Computed values

compound  symmetry  measured  theory  spin moment of chromium [μB]
CrGe$_{2}$LiO$_{6}$  P2$_{1}$/c  ordered moment 2.33 μB (for Cr)  PBE  2.31
CrS (chromium(II) sulfide)  C2/c  ordered moment 3.4 μB (monoclinic, for Cr, neutron diffraction)  PBE+U  3.44